Simulation summary

## triclinic C4H14CaN2O7 (space group P-1)
r2SCAN+rVV10 results
elastic stiffness C24: -6.2 GPa
elastic stiffness C25: 4.3 GPa
elastic stiffness C26: 3.4 GPa
elastic stiffness C34: -2.7 GPa
elastic stiffness C35: 7.9 GPa
elastic stiffness C36: 0.4 GPa

## orthorhombic CHCuN7 (space group P2_12_12_1)
r2SCAN+rVV10 results
elastic stiffness C11: 48.5 GPa
elastic stiffness C12: 10.9 GPa
elastic stiffness C13: 14.2 GPa
elastic stiffness C22: 41.7 GPa
elastic stiffness C23: 27.8 GPa
elastic stiffness C33: 46.9 GPa

## β-lutetium pyrosilicate
r2SCAN meta-GGA results
elastic stiffness C44: 90.7 GPa
elastic stiffness C55: 93.0 GPa
elastic stiffness C66: 60.3 GPa
elastic stiffness C15: -21.3 GPa
elastic stiffness C25: 40.5 GPa
elastic stiffness C35: 14.9 GPa

## monoclinic Mg4ZnO5 (space group C2/m)
r2SCAN meta-GGA results
elastic stiffness C11: 357 GPa
elastic stiffness C12: 67.9 GPa
elastic stiffness C13: 88.2 GPa
elastic stiffness C22: 346 GPa
elastic stiffness C23: 99.4 GPa
elastic stiffness C33: 328 GPa

## antiperovskite Tb3AlC
r2SCAN meta-GGA results
elastic stiffness C11: 176 GPa
elastic stiffness C12: 33.9 GPa
elastic stiffness C44: 61.6 GPa

## hexagonal Ba2NiCuSb2 (space group P-6m2)
r2SCAN+rVV10 results
elastic stiffness C11: 100 GPa
elastic stiffness C12: 46.5 GPa
elastic stiffness C13: 32.1 GPa
elastic stiffness C33: 80.3 GPa
elastic stiffness C44: 30.9 GPa

## 2H-niobium diselenide
r2SCAN+rVV10 results
elastic stiffness C11: 150 GPa
elastic stiffness C12: 49.9 GPa
elastic stiffness C13: 9.7 GPa
elastic stiffness C33: 47.8 GPa
elastic stiffness C44: 9.2 GPa
observed: C11 = 106 GPa, C12 = 14 GPa, C13 = 31 GPa, C33 = 67 GPa, C44 = 19.5 GPa

## tetragonal BaCu2O4 (space group I4_1/a)
r2SCAN meta-GGA results
elastic stiffness C11: 146 GPa
elastic stiffness C12: 80.0 GPa
elastic stiffness C13: 89.4 GPa
elastic stiffness C33: 271 GPa
elastic stiffness C44: 29.5 GPa
elastic stiffness C66: 24.9 GPa

## tetragonal La2Ni4CuGe3 (space group P-4m2)
r2SCAN meta-GGA results
elastic stiffness C11: 198 GPa
elastic stiffness C12: 58.7 GPa
elastic stiffness C13: 103 GPa
elastic stiffness C33: 161 GPa
elastic stiffness C44: 46.1 GPa
elastic stiffness C66: 19.5 GPa

## LaPdPt2Ga2 (space group P-3m1)
r2SCAN meta-GGA results
elastic stiffness C11: 215 GPa
elastic stiffness C12: 115 GPa
elastic stiffness C13: 93.0 GPa
elastic stiffness C33: 145 GPa
elastic stiffness C44: 35.2 GPa
elastic stiffness C14: 13.9 GPa

## BaZn13 (space group Fm-3c)
r2SCAN meta-GGA results
elastic stiffness C11: 172 GPa
elastic stiffness C12: 37.1 GPa
elastic stiffness C44: 53.4 GPa

## orthorhombic ScRuPdZn (space group Pmmm)
r2SCAN meta-GGA results
elastic stiffness C44: 74.0 GPa
elastic stiffness C55: 88.7 GPa
elastic stiffness C66: 71.0 GPa

## orthorhombic tantalum ditelluride (TaTe2) (space group Fmm2)
r2SCAN+rVV10 results
remark: elastically unstable
elastic stiffness C11: 116 GPa
elastic stiffness C12: 11.9 GPa
elastic stiffness C13: 34.5 GPa
elastic stiffness C22: 36.6 GPa
elastic stiffness C23: 4.5 GPa
elastic stiffness C33: 115 GPa

## Sc4AsPTe2 (space group P2/m)
r2SCAN meta-GGA results
elastic stiffness C11: 151 GPa
elastic stiffness C12: 40.2 GPa
elastic stiffness C13: 51.3 GPa
elastic stiffness C22: 151 GPa
elastic stiffness C23: 51.4 GPa
elastic stiffness C33: 140 GPa

## orthorhombic Zr2Zn2Sn (space group Cmmm)
r2SCAN meta-GGA results
elastic stiffness C44: 45.5 GPa
elastic stiffness C55: 81.7 GPa
elastic stiffness C66: 85.3 GPa

## orthorhombic Sr4MnN4 (space group Pnma)
r2SCAN meta-GGA results
elastic stiffness C11: 67.8 GPa
elastic stiffness C12: 44.6 GPa
elastic stiffness C13: 31.9 GPa
elastic stiffness C22: 133 GPa
elastic stiffness C23: 40.1 GPa
elastic stiffness C33: 89.7 GPa

## monoclinic Ba3Sb2S7 (space group C2/c)
r2SCAN+rVV10 results
elastic stiffness C44: 15.0 GPa
elastic stiffness C55: 18.4 GPa
elastic stiffness C66: 14.0 GPa
elastic stiffness C15: 3.0 GPa
elastic stiffness C25: 0.4 GPa
elastic stiffness C35: 1.0 GPa

## monoclinic Y6BiSb2Se3 (space group C2/m)
r2SCAN+rVV10 results
elastic stiffness C46: -11.6 GPa

## monoclinic Y4Ni3Pd (space group Pm)
r2SCAN meta-GGA results
elastic stiffness C44: 25.7 GPa
elastic stiffness C55: 27.8 GPa
elastic stiffness C66: 36.0 GPa
elastic stiffness C15: -3.1 GPa
elastic stiffness C25: 0.6 GPa
elastic stiffness C35: -0.5 GPa

## PbZrO4 (space group I41md)
r2SCAN meta-GGA results
elastic stiffness C11: 351 GPa
elastic stiffness C12: 10.8 GPa
elastic stiffness C13: 145 GPa
elastic stiffness C33: 337 GPa
elastic stiffness C44: 72.9 GPa
elastic stiffness C66: 28.3 GPa

## monoclinic Cu2Al2TeS3 (space group C2)
r2SCAN meta-GGA results
elastic stiffness C46: 0.3 GPa

## monoclinic Ni4Cu2Si7 (space group C2/m)
r2SCAN meta-GGA results
elastic stiffness C11: 244 GPa
elastic stiffness C12: 89.5 GPa
elastic stiffness C13: 114 GPa
elastic stiffness C22: 321 GPa
elastic stiffness C23: 112 GPa
elastic stiffness C33: 287 GPa

## monoclinic Ti3V2N4 (space group C2/m)
r2SCAN meta-GGA results
elastic stiffness C11: 448 GPa
elastic stiffness C12: 134 GPa
elastic stiffness C13: 168 GPa
elastic stiffness C22: 517 GPa
elastic stiffness C23: 117 GPa
elastic stiffness C33: 524 GPa

## tetragonal plutonium disilicide (PuSi2) (space group I4_1/amd)
r2SCAN meta-GGA results
elastic stiffness C11: 151 GPa
elastic stiffness C12: 59.6 GPa
elastic stiffness C13: 67.9 GPa
elastic stiffness C33: 187 GPa
elastic stiffness C44: 63.1 GPa
elastic stiffness C66: 82.0 GPa